crystal & space group & case & theory & remark & result & expt. \\
\hline
Sr4Zn2SbAsBi2 & Cm, no. 8 & - & PET-OMAD-S (machine-learned potential) & - & lowest zone-center optical phonon frequency (negative if imaginary) 34.54 cm-1 & - \\
Sm3MnAlS7 & P63 & - & r2SCAN & - & rms displacement of Sm along c at 298 K 0.094 Å; rms displacement of Sm perpendicular to c at 298 K 0.089 Å; rms displacement of Mn along c at 298 K 0.095 Å; rms displacement of Mn perpendicular to c at 298 K 0.101 Å; rms displacement of Al along c at 298 K 0.078 Å; rms displacement of Al perpendicular to c at 298 K 0.093 Å & - \\
Mg2TiTaN4 & P2/m, no. 10 & - & r2SCAN & - & Ti 3d electron count per atom (filled states) 2.3; titanium 3d band centre (filled states only, Fermi level at zero) -4.38 eV; Ta 5d electron count per atom (filled states) 2.9; tantalum 5d band centre (filled states only, Fermi level at zero) -5.45 eV; N 2p electron count per atom (filled states) 4.5; nitrogen 2p band centre (filled states only, Fermi level at zero) -4.75 eV & - \\
BST50 & I4mm, no. 107 & positive charge carriers (holes) & HSE06 + SOC & - & Seebeck coefficient α for a doping density of 1e+18/cm³ at 300 K 624 μV/K; Seebeck coefficient α for a doping density of 1e+19/cm³ at 300 K 427 μV/K; Seebeck coefficient α for a doping density of 1e+20/cm³ at 300 K 236 μV/K; Seebeck coefficient α for a doping density of 1e+21/cm³ at 300 K 78 μV/K & - \\
cadmium metavanadate & P-31m, no. 162 & - & CHGNet 0.3.0 (machine-learned potential) & - & average volume per atom 11.8 Å³ per atom & CdV2O6 (C2/m): volume 12.01 Å³/atom (diffraction) \\
Ca3MgMnO6 & R-3c, no. 167 & - & r²SCAN+U and HSE06 & - & static dielectric constant κ 13.7 & - \\
Ca3Pd7Au2 & R-3m, no. 166 & - & r2SCAN & - & CIE 1976 lightness 81; a* 2; CIE b* 7; C* (CIELAB color) 7 & - \\
Rb2KHfOF5 & I4mm, no. 107 & - & r2SCAN & - & binding energy per atom relative to free atoms (SOC included) 4.92 eV/atom & - \\
La2OTe2 & Ibam, no. 72 & T = 600 K & r²SCAN+rVV10 & - & single-grain lattice thermal conductivity κ_l (a axis, 100 nm grain) 0.82 W m⁻¹ K⁻¹; lattice contribution to the thermal conductivity along b within one grain of size 100 nm 0.76 W m⁻¹ K⁻¹; lattice thermal conductivity along the c axis within a single 100 nm grain 1.5 W m⁻¹ K⁻¹ & - \\
SrPo & Fm-3m & temperature: 300, carriers: holes, doping: 19 & r2SCAN & - & best-to-worst-axis S²σ ratio at 300 K from AMSET, at the hole concentration that maximises the best-axis S²σ 1.0; maximum p-type thermoelectric figure of merit at 300 K (assumed κ_L) 0.34; hole deformation potential 1.0 eV; ε_inf specified in the AMSET settings 6.1; static permittivity entered in the AMSET transport calculation 11.3; ħω_po 17 meV & - \\
Sc3Fe8Zn & R3m, no. 160 & - & r2SCAN & - & orbital-resolved DOS at E_F for Sc 3d (eV⁻¹ per Sc atom) 0.36; orbital-resolved DOS at E_F for Fe 3d (eV⁻¹ per Fe atom) 0.45; orbital-resolved DOS at E_F for Zn 3d (eV⁻¹ per Zn atom) 0.016 & - \\
Al(OH)2I·2H2O & C2/c, no. 15 & (110) slab, H-terminated, with I beneath, from the bulk band edges & r²SCAN+rVV10 & - & surface electron affinity 2.41 eV & - \\
MnFe8Ni3 & Pmmm, no. 47 & at 10 GPa & HSE06 & - & total magnetic moment per atom 2.51 Bohr magnetons per atom & - \\
BaAu2BiSb & P4/nmm, no. 129 & - & r²SCAN+rVV10 & - & Bi 6p electron count per atom (filled states) 3.6; bismuth 6p band centre (filled states only, Fermi level at zero) -3.08 eV; Sb 5s electron count per atom (filled states) 1.8; antimony 5s band centre (filled states only, Fermi level at zero) -9.72 eV; Sb 5p electron count per atom (filled states) 4.0; antimony 5p band centre (filled states only, Fermi level at zero) -3.29 eV & - \\
BaHg2 & Imma & - & BLYP & doubtful: it relaxed to a cell whose proportions differ from the given one's by over 8% & θ_D from elastic constants 148.5 K & - \\
ScPtZn11 & C2/m & - & r2SCAN & - & ρλ product along the least favorable axis 14.6 ×10⁻¹⁶ Ω m² & - \\
AuAlTe2 & Pccm, no. 49 & electrons in the conduction band & r²SCAN + SOC & - & peak thermoelectric power factor per relaxation time at 300 K 2.4 ×10¹⁰ W/(m K² s); peak thermoelectric power factor per relaxation time at 600 K 6.7 ×10¹⁰ W/(m K² s); peak thermoelectric power factor per relaxation time at 900 K 15 ×10¹⁰ W/(m K² s) & - \\
orthorhombic perovskite ScVO3 & - & - & r2SCAN & - & average volume per atom 10.2 Å³ per atom & - \\
TiTa6W5 & Immm, no. 71 & - & r2SCAN & - & average Bader charge of Ti 1.12 e; average Bader charge of Ta 0.54 e; average Bader charge of W -0.87 e & - \\
Ta2Cr2C3 & R-3m, no. 166 & - & PBEsol & - & elastic shear modulus 111 GPa; Young's modulus (Y) 295 GPa & - \\
LaPdPtGa2 & P4/nmm, no. 129 & (111) slab & r2SCAN & perhaps lowered by a distortion & surface formation energy 1.25 J m⁻² & - \\
CsNaSnBr4 & P21/m, no. 11 & - & r²SCAN+rVV10 & - & occupied Br 4p band center relative to the valence band maximum -1.78 eV & - \\
Ba4Mn2Ti2O11 & P42/mmc, no. 131 & - & HSE06 & - & HSE06 mean altermagnetic band splitting 0.329 eV & - \\
Ag2Zn4Al3 & C2/m & - & r2SCAN & - & CIE 1976 lightness 91; a* 1; CIE b* -2; C* (CIELAB color) 2 & - \\
Ca4N2ClI & R-3m, no. 166 & (11-20) biaxial strain, ε = -2.4% & SevenNet-l3i5 (machine-learned potential) & without LO-TO splitting & highest Γ-point phonon frequency 421 cm-1 & - \\
hexagonal Pt2B (0001) on cubic GaAs (111)B & - & - & r²SCAN+rVV10 & - & closest atomic contact across the interface 2.46 Å; interface dipole potential -0.13 eV & - \\
CH8GaN & C2/c, no. 15 & - & r²SCAN+rVV10 shifted to the HSE06 gap & - & direct-transition absorption onset at α = 1 × 10⁴ cm⁻¹ 6.59 eV; calculated offset of the absorption onset above the band gap 0.17 eV; direct-transition absorption onset at α = 10 × 10⁴ cm⁻¹ 6.79 eV; α_direct at λ = 589 nm 0.00 per μm; ideal solar cell efficiency for a 0.5 μm thick absorber with direct absorption only 0.0 % & - \\
BaRhNbO6 & C2, no. 5 & - & r2SCAN & - & effective mass of electrons 24.00 mₑ & - \\
Ni2RhZn2 & C2/m, no. 12 & - & r2SCAN & - & imaginary part of the dielectric constant due to interband transitions at 3 eV 11; imaginary part of the dielectric constant due to interband transitions at 5 eV 8.0 & - \\
barium cadmium pyrophosphate & P-1, no. 2 & positive charge carriers (holes) & r²SCAN + SOC & The holes are so heavy that they may hop rather than move in bands, which the calculation assumes & Seebeck coefficient α for a doping density of 1e+18/cm³ at 300 K 737 μV/K; Seebeck coefficient α for a doping density of 1e+19/cm³ at 300 K 538 μV/K; Seebeck coefficient α for a doping density of 1e+20/cm³ at 300 K 341 μV/K; Seebeck coefficient α for a doping density of 1e+21/cm³ at 300 K 149 μV/K & - \\
tungsten pentoxide & C2/c, no. 15 & double counting: following, kelvin: 600 & r²SCAN+DMFT at 600 K & - & magnetic-ion character at the poorer band edge in DMFT, set to 0 if gapless or if a wide band determines the gap 0.00 % & - \\
ordered W0.5Mo0.5Co & Cmmm, no. 65 & - & vdW-DF2 & doubtful & mean magnitude of the group velocity on the Fermi surface 3.992 10⁵ m/s & - \\